Calculated properties

compound & symmetry & measured & theory & result \\
\hline
MnAs$_{2}$O$_{4}$ & P4$_{2}$/mbc & - & r²SCAN+U shifted to the HSE06 gap & long-wavelength limit of the optical refractive index n$_{∞}$ 1.93; high-frequency relative permittivity 3.71; refractive index at 589 nm 1.98; birefringence in the long-wavelength limit 0.091; birefringence at 589 nm 0.098; V$_{d}$ 26 \\
K$_{2}$Ta$_{3}$Cl$_{9}$ & C2/m & - & r²SCAN+rVV10 shifted to the HSE06 gap & long-wavelength limit of the optical refractive index n$_{∞}$ 2.27; high-frequency relative permittivity 5.16; refractive index at 589 nm 3.59; birefringence in the long-wavelength limit 0.010; birefringence at 589 nm 0.457; direct-transition absorption onset at α = 1 × 10⁴ cm⁻¹ 1.97 eV \\
GdInPo2 & R-3m & - & r²SCAN+rVV10 shifted to the HSE06 gap & long-wavelength limit of the optical refractive index n$_{∞}$ 3.62; high-frequency relative permittivity 13.1; refractive index at 589 nm 4.64; birefringence in the long-wavelength limit 0.172; birefringence at 589 nm 0.030; direct-transition absorption onset at α = 1 × 10⁴ cm⁻¹ 1.00 eV \\
ramanite-(Cs) (CsB$_{5}$O$_{6}$(OH)$_{4}$·2H$_{2}$O) & - & - & r²SCAN+rVV10 shifted to the HSE06 gap & long-wavelength limit of the optical refractive index n$_{∞}$ 1.49; high-frequency relative permittivity 2.23; refractive index at 589 nm 1.50; birefringence in the long-wavelength limit 0.056; birefringence at 589 nm 0.058; V$_{d}$ 86 \\
GaSe$_{2}$ & P1 & - & r²SCAN+rVV10 shifted to the HSE06 gap & long-wavelength limit of the optical refractive index n$_{∞}$ 2.73; high-frequency relative permittivity 7.47; refractive index at 589 nm 3.08; birefringence in the long-wavelength limit 0.304; birefringence at 589 nm 0.438; direct-transition absorption onset at α = 1 × 10⁴ cm⁻¹ 2.19 eV \\
LiSiBO$_{4}$ & I$\bar{4}$ & - & r²SCAN shifted to the HSE06 gap & long-wavelength limit of the optical refractive index n$_{∞}$ 1.59; high-frequency relative permittivity 2.53; refractive index at 589 nm 1.60; birefringence in the long-wavelength limit 0.002; birefringence at 589 nm 0.002; V$_{d}$ 96 \\
Sr4ScV3O12 & I4/mmm & - & r²SCAN+U shifted to the HSE06 gap & long-wavelength limit of the optical refractive index n$_{∞}$ 2.44; high-frequency relative permittivity 5.97; refractive index at 589 nm 3.15; birefringence in the long-wavelength limit 0.070; birefringence at 589 nm 0.567; direct-transition absorption onset at α = 1 × 10⁴ cm⁻¹ 2.17 eV \\
PbAl$_{2}$Sb$_{2}$O$_{7}$ & R32 & - & r²SCAN shifted to the HSE06 gap & long-wavelength limit of the optical refractive index n$_{∞}$ 1.94; high-frequency relative permittivity 3.78; refractive index at 589 nm 2.00; birefringence in the long-wavelength limit 0.076; birefringence at 589 nm 0.088; V$_{d}$ 23 \\
KRa$_{2}$BiO$_{5}$ & Immm & - & r²SCAN shifted to the HSE06 gap & long-wavelength limit of the optical refractive index n$_{∞}$ 1.99; high-frequency relative permittivity 3.95; refractive index at 589 nm 2.07; birefringence in the long-wavelength limit 0.064; birefringence at 589 nm 0.083; direct-transition absorption onset at α = 1 × 10⁴ cm⁻¹ 3.07 eV \\
Rb2Os3TaO12 & R-3m & - & r²SCAN shifted to the HSE06 gap & long-wavelength limit of the optical refractive index n$_{∞}$ 3.60; high-frequency relative permittivity 12.9; refractive index at 589 nm 2.46; birefringence in the long-wavelength limit 1.298; birefringence at 589 nm 0.880; direct-transition absorption onset at α = 1 × 10⁴ cm⁻¹ 0.98 eV \\
Cs$_{3}$BrCl$_{2}$ & P$\bar{3}$m1 & - & r²SCAN+rVV10 shifted to the HSE06 gap & long-wavelength limit of the optical refractive index n$_{∞}$ 1.60; high-frequency relative permittivity 2.55; refractive index at 589 nm 1.62; birefringence in the long-wavelength limit 0.001; birefringence at 589 nm 0.001; V$_{d}$ 44 \\
Ba2CuWO6 & C2/m & - & r²SCAN shifted to the HSE06 gap & long-wavelength limit of the optical refractive index n$_{∞}$ 2.09; high-frequency relative permittivity 4.37; refractive index at 589 nm 2.15; birefringence in the long-wavelength limit 0.109; birefringence at 589 nm 0.137; V$_{d}$ 24 \\
K$_{2}$NaInBr$_{6}$ & P2$_{1}$/c & - & r²SCAN+rVV10 shifted to the HSE06 gap & long-wavelength limit of the optical refractive index n$_{∞}$ 1.80; high-frequency relative permittivity 3.24; refractive index at 589 nm 1.85; birefringence in the long-wavelength limit 0.002; birefringence at 589 nm 0.003; V$_{d}$ 24 \\
K$_{2}$Mn$_{3}$V$_{2}$O$_{8}$(CO$_{3}$) & P6$_{3}$/m & - & r²SCAN+U shifted to the HSE06 gap & long-wavelength limit of the optical refractive index n$_{∞}$ 1.94; high-frequency relative permittivity 3.75; refractive index at 589 nm 2.01; birefringence in the long-wavelength limit 0.009; birefringence at 589 nm 0.006; V$_{d}$ 15 \\
barium pyroborate & Immm & - & r²SCAN shifted to the HSE06 gap & long-wavelength limit of the optical refractive index n$_{∞}$ 1.62; high-frequency relative permittivity 2.63; refractive index at 589 nm 1.64; birefringence in the long-wavelength limit 0.070; birefringence at 589 nm 0.076; V$_{d}$ 52 \\
RbGdMnTe3 & Cmcm & - & r²SCAN+rVV10 shifted to the HSE06 gap & long-wavelength limit of the optical refractive index n$_{∞}$ 2.53; high-frequency relative permittivity 6.39; refractive index at 589 nm 2.88; birefringence in the long-wavelength limit 0.217; birefringence at 589 nm 0.425; direct-transition absorption onset at α = 1 × 10⁴ cm⁻¹ 2.45 eV \\
LiScHfO$_{4}$ & Imma & - & r²SCAN shifted to the HSE06 gap & long-wavelength limit of the optical refractive index n$_{∞}$ 1.88; high-frequency relative permittivity 3.54; refractive index at 589 nm 1.91; birefringence in the long-wavelength limit 0.029; birefringence at 589 nm 0.030; V$_{d}$ 43 \\
MnGa$_{2}$Br$_{6}$Cl$_{2}$ & C2/m & - & r²SCAN+U+rVV10 shifted to the HSE06 gap & long-wavelength limit of the optical refractive index n$_{∞}$ 1.85; high-frequency relative permittivity 3.42; refractive index at 589 nm 1.89; birefringence in the long-wavelength limit 0.067; birefringence at 589 nm 0.074; V$_{d}$ 30 \\
LiIO3 & P63 & refractive index = 1.86 (single crystal), electronic permittivity = 3.06 (along c, measured optical dielectric tensor), size of the birefringence = 0.1406 (α, single crystal, at 1060 nm) & r²SCAN shifted to the HSE06 gap & long-wavelength limit of the optical refractive index n$_{∞}$ 1.92; high-frequency relative permittivity 3.69; refractive index at 589 nm 1.96; birefringence in the long-wavelength limit 0.208; birefringence at 589 nm 0.227; V$_{d}$ 30 \\
NaTbO2 & I41/amd & - & r²SCAN shifted to the HSE06 gap & long-wavelength limit of the optical refractive index n$_{∞}$ 1.83; high-frequency relative permittivity 3.36; refractive index at 589 nm 1.86; birefringence in the long-wavelength limit 0.032; birefringence at 589 nm 0.033; V$_{d}$ 40 \\
rubidium indium molybdate & Pnma & - & r²SCAN shifted to the HSE06 gap & long-wavelength limit of the optical refractive index n$_{∞}$ 1.88; high-frequency relative permittivity 3.54; refractive index at 589 nm 1.92; birefringence in the long-wavelength limit 0.037; birefringence at 589 nm 0.040; V$_{d}$ 31 \\
(C$_{10}$H$_{10}$N$_{2}$I)(PF$_{6}$) & C2/m & - & r²SCAN+rVV10 shifted to the HSE06 gap & long-wavelength limit of the optical refractive index n$_{∞}$ 1.68; high-frequency relative permittivity 2.81; refractive index at 589 nm 1.72; birefringence in the long-wavelength limit 0.390; birefringence at 589 nm 0.437; V$_{d}$ 25 \\
LiScSe$_{2}$ & R$\bar{3}$m & - & r²SCAN shifted to the HSE06 gap & long-wavelength limit of the optical refractive index n$_{∞}$ 2.59; high-frequency relative permittivity 6.70; refractive index at 589 nm 2.82; birefringence in the long-wavelength limit 0.177; birefringence at 589 nm 0.273; direct-transition absorption onset at α = 1 × 10⁴ cm⁻¹ 3.00 eV \\
barite-type rubidium perchlorate & - & refractive index = 1.4701 (at 589 nm) & r²SCAN shifted to the HSE06 gap & long-wavelength limit of the optical refractive index n$_{∞}$ 1.54; high-frequency relative permittivity 2.38; refractive index at 589 nm 1.55; birefringence in the long-wavelength limit 0.008; birefringence at 589 nm 0.008; V$_{d}$ 80 \\